Computed values

Ba$_3$Y$_2$O$_5$Se [Pmm2]; HSE; theoretical smallest valence-to-conduction band separation at the same k-point 3.74 eV
Ba$_2$BiScO$_6$ [Fm$\bar{3}$m]; HSE; theoretical smallest valence-to-conduction band separation at the same k-point 3.69 eV; ρ 7.11 g cm⁻³; energy above the convex hull of competing phases -83 meV per atom
KPbF$_3$ [R3c]; HSE06+D3; theoretical smallest valence-to-conduction band separation at the same k-point 5.71 eV; ρ 5.30 g cm⁻³; energy above the convex hull of competing phases 16 meV per atom
MgSb$_2$Po$_2$I$_4$ [P3m1]; HSE06+D3; theoretical smallest valence-to-conduction band separation at the same k-point 1.01 eV; ρ 6.39 g cm⁻³
BaAg2SiS4 [I-42m]; HSE; theoretical smallest valence-to-conduction band separation at the same k-point 2.62 eV; ρ 4.54 g cm⁻³; energy above the convex hull of competing phases -36 meV per atom [observed: smallest direct gap = 2.7 eV (powder, diffuse reflectance)]
calcium hexafluoroplatinate [R$\bar{3}$]; GGA-PBE; theoretical smallest valence-to-conduction band separation at the same k-point 2.57 eV
YHfTaO6 [P-1]; HSE; theoretical smallest valence-to-conduction band separation at the same k-point 4.83 eV
antimony trioxide [P4$_2$/nmc]; HSE; theoretical smallest valence-to-conduction band separation at the same k-point 2.83 eV [observed: Sb2O3 (orthorhombic, Pccn): optical gap = 3.3 eV]
Li$_{11}$Ta$_3$O$_9$F$_4$ [Cm]; HSE; theoretical smallest valence-to-conduction band separation at the same k-point 2.88 eV
CsCu$_2$I$_3$ [Cmcm]; r2SCANh; theoretical smallest valence-to-conduction band separation at the same k-point 3.12 eV; ρ 4.92 g cm⁻³ [observed: density = 5.01 g/cm³ (single crystal)]
LiAgSe [P4/nmm]; HSE; theoretical smallest valence-to-conduction band separation at the same k-point 1.60 eV
K$_6$Co$_4$O$_{11}$ [C2/m]; HSE; theoretical smallest valence-to-conduction band separation at the same k-point 3.02 eV; ρ 2.84 g cm⁻³
cesium platinide [P$\bar{3}$m1]; r²SCAN; theoretical smallest valence-to-conduction band separation at the same k-point 1.48 eV
magnesium alanate [P1]; HSE; theoretical smallest valence-to-conduction band separation at the same k-point 4.21 eV
MgZrNi$_2$Sb$_2$ [P$\bar{4}$m2]; GGA-PBE; theoretical smallest valence-to-conduction band separation at the same k-point 0.59 eV
KBi$_2$O$_3$I [R3m]; r2SCAN+rVV10; theoretical smallest valence-to-conduction band separation at the same k-point 3.53 eV
RbB2F7 [P1]; HSE; theoretical smallest valence-to-conduction band separation at the same k-point 10.59 eV
NaTaSeS [P3m1]; HSE; theoretical smallest valence-to-conduction band separation at the same k-point 1.80 eV
CsZnPS$_4$ [P2$_1$]; HSE; theoretical smallest valence-to-conduction band separation at the same k-point 3.21 eV
NaPdI$_3$ [P2/m]; r2SCAN+rVV10; theoretical smallest valence-to-conduction band separation at the same k-point 0.79 eV
LiCrGeO4 [Imma]; r2SCAN+U; theoretical smallest valence-to-conduction band separation at the same k-point 3.59 eV
BaReO$_3$ [Pm$\bar{3}$m]; HSE; theoretical smallest valence-to-conduction band separation at the same k-point 2.83 eV; ρ 9.41 g cm⁻³
KCaAs [P4/nmm]; HSEsol; theoretical smallest valence-to-conduction band separation at the same k-point 2.28 eV; ρ 2.62 g cm⁻³; energy above the convex hull of competing phases -60 meV per atom
Rb2Lu3AsS4 [R-3m]; HSE; theoretical smallest valence-to-conduction band separation at the same k-point 2.52 eV
RaBaTi$_2$Se$_6$ [Pmn2$_1$]; HSEsol; theoretical smallest valence-to-conduction band separation at the same k-point 0.23 eV; ρ 6.05 g cm⁻³; energy above the convex hull of competing phases -7 meV per atom
GeSi$_2$As [P$\bar{3}$m1]; HSE; theoretical smallest valence-to-conduction band separation at the same k-point 1.34 eV
MnSbS$_2$Br [C2/m]; HSE; theoretical smallest valence-to-conduction band separation at the same k-point 2.42 eV
KYO$_2$ [R$\bar{3}$m]; HSE; theoretical smallest valence-to-conduction band separation at the same k-point 5.87 eV
BaHfSe$_3$ [Pnma]; HSE; theoretical smallest valence-to-conduction band separation at the same k-point 1.07 eV
KNaBi2 [P21/c]; r2SCAN+rVV10; theoretical smallest valence-to-conduction band separation at the same k-point 0.23 eV
cesium hexachloromolybdate(IV) [I4/mmm]; r2SCAN+rVV10; theoretical smallest valence-to-conduction band separation at the same k-point 0.29 eV
rubidium lead fluoride [P2$_1$/c]; HSE; theoretical smallest valence-to-conduction band separation at the same k-point 5.32 eV